UCeBa$_{2}$As$_{4}$ in P2/m, #10 was studied in r2SCAN+rVV10, where its volume equals 30.5 Å³ per atom.
Within SevenNet-l3i5 (machine-learned potential), CuBaO$_{6}$I in P$\bar{3}$1c, #163 is found to have a volume of 15.4 Å³ per atom.
Within r2SCAN+D3(BJ)-ATM, N$_{2}$S$_{3}$O$_{2}$ in C2/c, #15 (P = 6 GPa) is found to have a volume of 13.5 Å³ per atom.
Within DFT-HSE06, SnGa$_{3}$AlSb$_{2}$Te in Cm, #8 is found to have a volume of 29.6 Å³ per atom.
ordered Ba$_{0.625}$Sr$_{0.375}$ in Cmmm, #65 was studied in DFT-r2SCAN, where its volume equals 61.2 Å³ per atom.
Cu$_{4}$Pd$_{8}$Sc$_{3}$Y in Immm, #71 (uniaxial [001] strain of +1.5%) was studied in DFT-PBEsol, where its volume equals 15.3 Å³ per atom.
Within DFT-r2SCAN, Ga$_{4}$PtBa in Pmma, #51 is found to have a volume of 21.7 Å³ per atom.
Within MACE-MPA-0 (machine-learned potential), UMn2Ge2 in I4/mmm (+3.6% biaxial strain in the (001) plane) is found to have a volume of 16.9 Å³ per atom. Experiment gives unstrained UMn2Ge2 (I4/mmm) a volume of 17.12 Å³/atom (diffraction).
Within r2SCAN+rVV10, ordered CdS$_{0.5}$Te$_{0.5}$ in R$\bar{3}$m, #166 (P = 2 GPa) is found to have a volume of 23.1 Å³ per atom.
zinc-blende BeS was studied in HSE06+D3, where its volume equals 13.8 Å³ per atom.
Within DFT-r2SCAN, InHf$_{3}$C$_{2}$ MAX phase is found to have a volume of 15.9 Å³ per atom.
Within DFT-r2SCAN, VTl$_{2}$SCl$_{5}$ in I4mm, #107 is found to have a volume of 25.4 Å³ per atom.